Simulation summary

Al₇Ga₄MgNb₃O₂₄ (No. 8) was studied in r²SCAN, where its high-frequency dielectric constant ε_∞ equals 4.02, its frequency of the lowest-lying optical mode equals 61 cm⁻¹, its maximum zone-center phonon frequency with LO-TO splitting equals 894 cm⁻¹, its greatest of the three principal refractive indices equals 2.24 and its largest principal Born effective charge of Nb equals 12.16 e.

Within r²SCAN, α-Ge₃N₄ is found to have a high-frequency dielectric constant ε_∞ of 4.78, an ionic dielectric constant of 4.38, a refraction index of 2.19, a birefringence Δn of 0.011, an optical reflectivity at photon energies below E_g of 0.139 and an electronic polarisability of 11.6 Å³ per formula unit. As measured, Ge3N4 (Fd-3m) has a refractive index of 2.4 (Brillouin scattering combined with laser ultrasonics).

O₄PoTi (No. 4) was studied in r2SCANh, where its high-frequency dielectric constant ε_∞ equals 6.21, its wavenumber of the lowest optical phonon at the Γ point equals 91 cm⁻¹ and its maximum zone-center phonon frequency with LO-TO splitting equals 871 cm⁻¹.

Within r²SCAN, Bi₃In₅S₁₂ (No. 12) is found to have a high-frequency dielectric constant ε_∞ of 8.85, an ionic dielectric constant of 34.3, a refraction index of 2.98, a birefringence Δn of 0.200, an optical reflectivity at photon energies below E_g of 0.247 and an electronic polarisability of 81.3 Å³ per formula unit.

BrHSr (No. 129) was studied in HSE, where its high-frequency dielectric constant ε_∞ equals 3.62, its refraction index equals 1.90, its birefringence Δn equals 0.003, its optical reflectivity at photon energies below E_g equals 0.097 and its electronic polarisability equals 7.28 Å³ per formula unit.

BiNiO₆Sr₂ (No. 87) was studied in PBEsol+U, where its high-frequency dielectric constant ε_∞ equals 11.6, its ionic dielectric constant equals 13.3, its refraction index equals 3.41, its birefringence Δn equals 0.555, its optical reflectivity at photon energies below E_g equals 0.298 and its electronic polarisability equals 24.0 Å³ per formula unit.

Within r²SCAN, C₆Cs₂N₉Na (No. 176) is found to have a high-frequency dielectric constant ε_∞ of 2.52, an ionic dielectric constant of 2.56, a refraction index of 1.59, a birefringence Δn of 0.328, an optical reflectivity at photon energies below E_g of 0.052 and an electronic polarisability of 25.2 Å³ per formula unit.

Within HSE, Ca₂FeO₆Te (No. 2) is found to have a high-frequency dielectric constant ε_∞ of 3.76, a refraction index of 1.94, a birefringence Δn of 0.018, an optical reflectivity at photon energies below E_g of 0.102 and an electronic polarisability of 13.8 Å³ per formula unit.